Calculated properties

| crystal | space group | system | theory | remark | result | experimental value |
|---|---|---|---|---|---|---|
| kesterite-type Cu2ZnSnS4 | - | - | HSE06 | - | computed energy gap 1.31 eV | - |
| Cs2Th(AsO4)2 | I41/amd | - | r²SCAN | has imaginary modes | largest imaginary phonon frequency -19 1/cm; largest phonon frequency in the Brillouin zone 916 1/cm | - |
| Ca4Pt2Cu | R-3m, No. 166 | - | r²SCAN | - | N(EF) with SOC 0.43 per eV per atom; cohesive energy with SOC 3.83 eV per atom | - |
| orthorhombic Ca3SiO(110) with a hexagonal zinc oxide (0001)A overlayer | - | - | r²SCAN+rVV10 | - | ideal work of separation 2.29 J m-2; shortest distance across the interface 2.27 angstrom | - |
| Sr2HfTe4 | Pbam, No. 55 | - | r²SCAN | - | computed energy gap 0.74 eV | - |
| Pb3CdSnTe5 | Cm, No. 8 | - | HSE06 | - | shortest interatomic distance 3.079 angstrom | - |
| Cr(BF4)2 | C2/c, No. 15 | - | r²SCAN+U | - | NV (300 K) 8.4e+20 cm⁻³; energy separation to the next valence band of the same spin 0.00 eV | - |
| 1T-Gd2CCl2 | - | - | rVV10 | - | computed energy gap 0.42 eV | band gap 0.39 eV (layered trigonal MXene-type, powder, UV-vis-NIR diffuse reflectance) |
| ZrS3 | P2_1/m, No. 11 | small electron polaron | r²SCAN+rVV10 | no self-trapped carrier was found | E_trap 0.00 eV | - |
| chalcopyrite MgGeAs2 | - | - | r²SCAN0 | - | volume 24.1 Å3/atom | - |
| InMo3Se3 | P63/m | - | r²SCAN+rVV10 | - | stiffness coefficient c11 47.4 GPa; stiffness coefficient c12 22.7 GPa; stiffness coefficient c13 27.1 GPa; stiffness coefficient c33 257 GPa; stiffness coefficient c44 24.6 GPa | - |
| SrPt2SnSb | P4/nmm, No. 129 | - | r²SCAN | - | Pt–Sb nearest-neighbor distance 2.63 angstrom; Pt–Sn nearest-neighbor distance 2.69 angstrom; Sr–Pt nearest-neighbor distance 3.49 angstrom | - |
| rock-salt YN | - | temperature: 300, carriers: holes, doping: 19 | AMSET, without screening, in r²SCAN with spin-orbit coupling | - | AMSET-calculated hole mobility μh at 300 K 126 cm²/(V s); Seebeck coefficient calculated with AMSET at 300 K and a hole concentration of 10¹⁹ cm⁻³ 246 μV K⁻¹; (S²σ)_max for hole doping (AMSET, T = 300 K) 10.5 μW/(cm K²) | - |
| Bi2Te3-type In2Te3 | R-3m | Si substituting for In, 1 in 14 | rVV10 | - | unit-cell parameter a 4.361 angstrom; unit-cell parameter c 29.10 angstrom; average bond length at the dopant site (6 nearest neighbors) 2.995 angstrom; atomic volume change ΔΩ/Ω0 -0.776 % | - |
| cubic gallium antimonide (110)/cubic indium arsenide (110) heterointerface, coincidence cell 2 | - | - | r²SCAN+rVV10 | this method missed its lab check | valence band lineup (film measured from the substrate) 0.61 eV; conduction band lineup (film measured from the substrate) 0.88 eV | the interface of GaSb with InAs: valence band offset 0.51 eV (in size); the interface of InAs with GaSb: conduction band offset 0.88 eV (GaSb's edge is the higher, 300 K) |
| Cs2RbInF6 | Fm-3m | - | HSE06 | - | computed minimum direct band gap 7.91 eV; computed band gap with SOC 7.55 eV | - |
| pyrochlore Sc2Ge2O7 | - | - | r²SCAN with spin–orbit coupling | - | spin splitting ΔEVB 0.00 meV; spin-splitting parameter α of the valence band 0.00 eV Å; conduction-electron spin splitting 0.00 meV; spin-splitting parameter α of the conduction band 0.00 eV Å | - |
| AgAlCl4 | I-4, No. 82 | - | r²SCAN+rVV10 shifted to the HSE06 gap | - | optical absorption edge at 1 μm⁻¹ (direct transitions only) 5.37 eV; computed onset energy in excess of the band gap Eg 0.21 eV; optical absorption edge at 10 μm⁻¹ (direct transitions only) 6.55 eV; α at 589 nm (direct transitions only) 0.00 per μm; ideal PCE at 0.5 μm absorber thickness (direct transitions only) 0.0 % | - |
| K2HfH6 | P-62m, No. 189 | Ta-on-Hf substitution (TaHf), atomic chemical potentials pinned by the products of host decomposition | r²SCAN with HSE06 band edges | - | formation energy (charge +1, Fermi level at VBM) -2.36 eV; formation energy (charge 0, Fermi level at VBM) 1.61 eV; formation energy (charge -1, Fermi level at VBM) 5.96 eV | - |
| Si6GeC5 | P31m, No. 157 | - | r²SCAN | - | volume 11.8 Å3/atom | - |
| Rb4Cu3Cl10 | I4/mmm, No. 139 | - | r²SCAN+rVV10 | - | bulk modulus B0 36 GPa | - |
| Cu4CdZnSn2S8 | P-42m | - | r²SCAN | - | F_vib including zero-point energy at 50 K 35 meV/atom; F_vib including zero-point energy at 100 K 31 meV/atom; F_vib including zero-point energy at 200 K 12 meV/atom; F_vib including zero-point energy at 298 K -17 meV/atom; F_vib including zero-point energy at 600 K -149 meV/atom; F_vib including zero-point energy at 1000 K -382 meV/atom | - |
| θ-Al2O3 | C2/m | F on O's site next to N on O's site | HSE06 | - | binding energy of the complex (positive = bound) for Fermi energy at the valence band edge -1.45 eV; binding energy of the complex (positive = bound) for Fermi energy at mid-gap 0.88 eV; binding energy of the complex (positive = bound) for Fermi energy at the conduction band edge 0.11 eV; binding energy of the complex (positive = bound) for neutral pair from neutral constituents 4.56 eV | - |
| CaMgRuH6 | F-43m | - | r²SCAN | - | E_form -0.54 eV per atom | - |
| BaAg2SiSe2S2 | C2 | - | r²SCAN and r²SCAN+rVV10 | signs depend on the cell's orientation | linear electro-optic coefficient r22 -0.97 pm/V; linear electro-optic coefficient r52 0.17 pm/V | - |
| Cs2NaMoBr6 | Fm-3m | - | r²SCAN+U+rVV10 | - | rms atomic displacement of cesium per Cartesian direction at 0 K 0.053 angstrom; rms atomic displacement of sodium per Cartesian direction at 0 K 0.071 angstrom; rms atomic displacement of molybdenum per Cartesian direction at 0 K 0.039 angstrom; rms atomic displacement of bromine per Cartesian direction at 0 K 0.057 angstrom | - |
| ordered SrCaMgAs0.5P1.5 | Cm, No. 8 | +1.5% [001]/[010] shear strain | r²SCAN | - | softest optical mode frequency at q = 0 (negative if unstable) 84.06 1/cm | - |
| La3ZnGa3Ge2 | P-62m, No. 189 | - | r²SCAN | - | volume 23.0 Å3/atom | - |
| ZrRhPtZn | I-4m2, No. 119 | - | r²SCAN | - | electric field gradient (EFG) Vzz at zinc nuclei -1.29 ×10²¹ V/m²; EFG asymmetry (Zn) 0.00; absolute value of eQV_zz/h at the zinc nucleus 3.81 MHz; Zn NQR frequency ν_NQR (highest line) 1.14 MHz | - |
| Pt4Ni6LiAu | I4/mmm, No. 139 | lattice parameters set to Pt4Pd6LiAu values | MACE-MPA-0 (machine-learned potential) | - | softest optical mode frequency at q = 0 (negative if unstable) 40.13 1/cm | - |
| CaIn2C2 | P-3m1 | - | r²SCAN | - | volume 16.6 Å3/atom | - |
| K4Na14Ba9O18 | P4mm, No. 99 | - | HSE06 | - | computed energy gap 3.06 eV | - |